* Ga2Ir2BaB (P4/mmm, tetragonal): r2SCAN electrons per atom (filled shells, Ba 5p) 5.9, band centre from the Fermi level (filled shells, Ba 5p) -13.96 eV, electrons per atom (filled shells, Ir 5d) 7.9, band centre from the Fermi level (filled shells, Ir 5d) -4.13 eV, electrons per atom (filled shells, Ga 4s) 1.4, band centre from the Fermi level (filled shells, Ga 4s) -6.98 eV
* MgZnO2 (C2/m), +3% biaxial strain in the (001) plane: HSE06 computed smallest direct gap 3.652 eV [measured: MgZnO2 (alloy, P63mc): band gap = 4.5 eV (film)]
* Li4NiV3(PO4)4 (Pm): r²SCAN+U magnetisation 0.041 T
* PtGeS (Pca21, orthorhombic), gap: HSE06, wavelength: 589, thickness: 500: r2SCAN computed Kane energy of the transition across the least direct gap 0.77 eV
* C6H12Te2 (P-1), on the lattice of C6H12Se2: HSE06+D3 mean electron mass 1.45 electron masses
* In4CuCo3 (P3m1, trigonal): optB86b-vdW net moment 0.58 μB per atom
* Ga3Mo4Sc2C3 (C2/c, monoclinic): r2SCAN volume 14.0 Å³ per atom
* V2HfF8 (C2/m, monoclinic): r²SCAN + SOC orbital moments (spins along b, V) -0.028 μB